DFT results

Crystal & Symmetry & System & Theory & Remark & Result & measured \\
\hline
MnO2 & P42nm & neutral Mn vacancy, 36-atom cell & r2SCAN meta-GGA & - & mean radial displacement of the defect's first coordination shell (positive outward) 0.113 Å; displacement d_max of the most displaced host atom 0.185 Å & - \\
ordered Sc0.5Al0.5N & P-4m2 & biaxially strained by -1.6% in the (001) plane & DFT (PBEsol) & - & lowest optical phonon frequency at Γ (imaginary shown as negative) 258.7 cm^-1 & - \\
zinc-blende GaAs & F-43m & - & GFN1-xTB (tight binding) & - & volume per atom 24.1 Å^3/atom & volume 22.59 Å³/atom (diffraction) \\
BaAuPb & P-6m2 & - & r2SCAN meta-GGA & - & shear elastic modulus 20 GPa; E 51 GPa & - \\
MgMoSi2 & P4/mmm & - & r2SCAN+rVV10 & - & ΔEf -0.26 eV atom⁻¹ & - \\
MoO8Re3 & P1 & - & r2SCAN meta-GGA & the magnetic order is undecided & largest atomic magnetic moment 0.40 Bohr magnetons; spontaneous magnetization 0.12 T; absolute value of the spin polarization at EF 35 % & - \\
TaNb & Pm-3m & - & LAK & doubtful: it includes the strain energy of another functional's geometry & mixing energy relative to Nb and Ta in the Im-3m structure 8.969 meV per atom & - \\
molybdomenite (O3PbSe) & - & sheet, 3L & DFT-LDA & doubtful & directionally averaged hole effective mass (harmonic mean) 3.791 m0 & - \\